Simulation summary

crystal & symmetry & system & method & remark & result & experiment \\
\hline
orthorhombic TiNiSi & Pnma & - & HSE06+SOC & - & intrinsic conductivity per unit relaxation time (σ/τ) at T = 300 K 21 ×10¹⁸ per Ω m s; intrinsic conductivity per unit relaxation time (σ/τ) at T = 600 K 26 ×10¹⁸ per Ω m s; intrinsic conductivity per unit relaxation time (σ/τ) at T = 900 K 32 ×10¹⁸ per Ω m s & - \\
RbIn$_2$TaBr$_8$ & No. 10 & - & r²SCAN+rVV10 shifted to the HSE06 gap & - & n (E ∥ c, λ = 589 nm) 0.85; RI at 589 nm (along b) 1.53; RI (589 nm, ⊥ bc plane) 2.24 & - \\
LaPd$_2$Al$_3$ & No. 191 & - & HSE06 hybrid DFT & - & calculated band gap E$_g$ 0.0 eV & band gap 0 eV (a metal, no gap) \\
Li$_3$Ti$_2$O$_5$ & No. 12 & - & r²SCAN+U & - & maximum on-site magnetic moment 0.57 μ_B; saturation magnetization 0.00 T; energy change from FM to the most stable non-FM ordering -58 meV per magnetic atom & - \\
BiIn$_2$GaS$_6$ & No. 11 & V$_{In}$, 2e site (0.24, 0.25, 0.78) & HSE06 hybrid DFT & - & trap level E$_t$ − E$_v$ (3+/+) 0.37 eV; trap depth E$_c$ − E$_t$ (3+/+) 2.35 eV; trap level E$_t$ − E$_v$ (+/-) 1.43 eV; trap depth E$_c$ − E$_t$ (+/-) 1.29 eV; trap level E$_t$ − E$_v$ (-/3-) 1.44 eV; trap depth E$_c$ − E$_t$ (-/3-) 1.28 eV & - \\
BaLa2O4 & Cmcm & - & evGW0@PBEsol & - & calculated band gap E$_g$ 4.2 eV & - \\
V$_6$Fe$_5$Ru & No. 71 & - & r2SCAN meta-GGA & - & main component V$_{zz}$ of the EFG tensor at Ru 0.53 ×10²¹ V/m²; EFG asymmetry parameter η at the Ru site 0.19; abs(C$_Q$) for Ru 5.91 MHz; maximum ruthenium nuclear quadrupole resonance (NQR) frequency 1.76 MHz & - \\
K$_4$Ba$_2$GeP$_4$ & No. 9 & - & r2SCAN meta-GGA & - & bandgap (r2SCAN, SOC not included) 0.83 eV & - \\
RuAl3 & P63/mmc & - & HSE03 & - & calculated band gap E$_g$ 0.0 eV & - \\
HfNbSi$_2$ & No. 51 & - & r2SCAN meta-GGA & - & total magnetic moment per atom 0.0 Bohr magnetons per atom & - \\
HfZr$_3$Mo$_2$Si$_4$ & No. 38 & +2% (001) biaxial strain, out-of-plane dimension fixed & rMS-RPBEl & - & calculated band gap E$_g$ 0.0 eV & - \\
Th$_7$Te$_{12}$ & No. 174 & - & r²SCAN+rVV10 & - & electronic density of states at the Fermi level N(E$_F$) 0.28 per eV per atom & - \\
NiIrCuGa & No. 47 & - & r2SCAN meta-GGA & - & Ni 3d PDOS at E$_F$ (states/eV/Ni atom) 0.86; Ir 5d PDOS at E$_F$ (states/eV/Ir atom) 1.04; Cu 3d PDOS at E$_F$ (states/eV/Cu atom) 0.33; Ga 4s PDOS at E$_F$ (states/eV/Ga atom) 0.089; Ga 4p PDOS at E$_F$ (states/eV/Ga atom) 0.15 & - \\
RbAuO2 & Cmcm & electrons & r²SCAN+SOC & - & Seebeck coefficient (1e+18 cm⁻³ doping, 300 K) -634 μV K⁻¹; Seebeck coefficient (1e+19 cm⁻³ doping, 300 K) -437 μV K⁻¹; Seebeck coefficient (1e+20 cm⁻³ doping, 300 K) -247 μV K⁻¹; Seebeck coefficient (1e+21 cm⁻³ doping, 300 K) -102 μV K⁻¹ & - \\
ScTe$_2$ & No. 71 & - & r²SCAN+rVV10 & - & 400–700 nm absorption cross section per volume of a sphere in water in the small-particle limit 11 μm²/μm³; 700–1350 nm absorption cross section per volume of a sphere in water in the small-particle limit 5.6 μm²/μm³ & - \\
Ta$_2$NiAs & No. 11 & (100)-plane biaxial strain: -1% & r2SCAN meta-GGA & - & lattice parameter a 5.167 angstrom; lattice parameter b 3.544 angstrom; cell parameter along the c axis 6.981 angstrom; ρ 13.66 g/cm³; mean distance to the closest neighbouring atom 2.430 angstrom; distance from tantalum to the closest atom in its first coordination shell 2.590 angstrom & - \\
Ba$_2$Y(CO$_3$)$_2$F$_3$ & No. 60 & - & r2SCAN meta-GGA & - & splitting of the top two valence bands 0.00 eV & - \\
LaPd3B & Pm-3m & - & PET-OMat-S (machine-learned potential) & - & ΔH$_f$ -0.6 eV atom⁻¹ & - \\
SnGeSi$_4$ & No. 156 & - & optB86b-vdW & - & DOS near E$_F$ (about ±0.4 eV) 0.091 states/eV per atom & - \\
C2/m Al2O3(100) on Im-3m Ta(110) & - & - & r²SCAN+rVV10 & this method missed its lab check & zero-frequency relative permittivity of the film's bulk crystal in the out-of-plane direction 8.03; bulk ε$_∞$,zz of the film material (z along the film normal) 3.01 & - \\
BaAlSi & No. 194 & - & r2SCAN meta-GGA & - & elastic stiffness constant C$_{11}$ 123 GPa; elastic stiffness constant C$_{12}$ 31.9 GPa; elastic stiffness constant C$_{13}$ 21.7 GPa; elastic stiffness constant C$_{33}$ 82.7 GPa; elastic stiffness constant C$_{44}$ 37.8 GPa & - \\
hannayite ((NH$_4$)$_2$Mg$_3$(HPO$_4$)$_4$·8H$_2$O) & - & - & r²SCAN+rVV10 & - & distance between the nearest hydrogen and oxygen atoms 0.98 angstrom; distance between the nearest nitrogen and hydrogen atoms 1.03 angstrom; distance between the nearest phosphorus and oxygen atoms 1.50 angstrom; distance between the nearest magnesium and oxygen atoms 1.98 angstrom & - \\
Ag2SnSbS4 & Pmn2_1, No. 31 & - & r²SCAN+rVV10 & - & ΔH$_f$ -0.2 eV atom⁻¹ & - \\
Ca$_2$Co(BO$_3$)$_2$ & No. 12 & - & r²SCAN+U & - & main component V$_{zz}$ of the EFG tensor at Ca -0.90 ×10²¹ V/m²; EFG asymmetry parameter η at the Ca site 0.62; abs(C$_Q$) for Ca 0.891 MHz; maximum calcium nuclear quadrupole resonance (NQR) frequency 0.183 MHz; main component V$_{zz}$ of the EFG tensor at Co -10.7 ×10²¹ V/m²; EFG asymmetry parameter η at the Co site 0.63 & - \\
Sr5Ta4O15 & P-3m1 & - & r2SCAN meta-GGA & - & bandgap (r2SCAN, SOC not included) 3.56 eV & band gap 4.75 eV (hexagonal, powder) \\
Li$_2$YScSe$_4$ & No. 10 & - & GGA-PBEsol & - & ΔH$_f$ -1.7 eV atom⁻¹ & - \\
MgHg2Zn3Te6 & Pmm2 & - & PET-OMat-S (machine-learned potential) & - & bulk modulus 37 GPa & - \\
BaCr(PO$_4$)$_2$ & No. 147 & - & HSE06 hybrid DFT & - & high-frequency relative permittivity 3.68; refractive index n 1.92; optical anisotropy Δn 0.085; sub-gap reflectivity R 0.099; electronic polarizability α$_e$ 17.3 Å³ per formula unit & - \\
BaF$_2$(111) (fluorite structure) with a TiAl(101) overlayer & - & - & r²SCAN+rVV10 & this method failed a lab check: a work of adhesion's change between two substrates & work of separation 0.74 J/m²; work of adhesion (capped at twice the metal surface energy) 0.74 J/m²; θ$_c$ 130 degrees & - \\
AgGa$_2$Si$_2$AsP$_4$ & No. 4 & - & r2SCAN meta-GGA & - & volume 20 Å³ per atom & - \\
Pa$_2$NpO$_6$ & No. 164 & - & r²SCAN+U & - & distance between the nearest protactinium and oxygen atoms 2.19 angstrom; distance between the nearest neptunium and oxygen atoms 2.44 angstrom & - \\
NiRhIn2 & P4/mmm & - & r2SCAN meta-GGA & - & ρλ figure of merit along the worst transport axis 16.9 ×10⁻¹⁶ Ω m² & - \\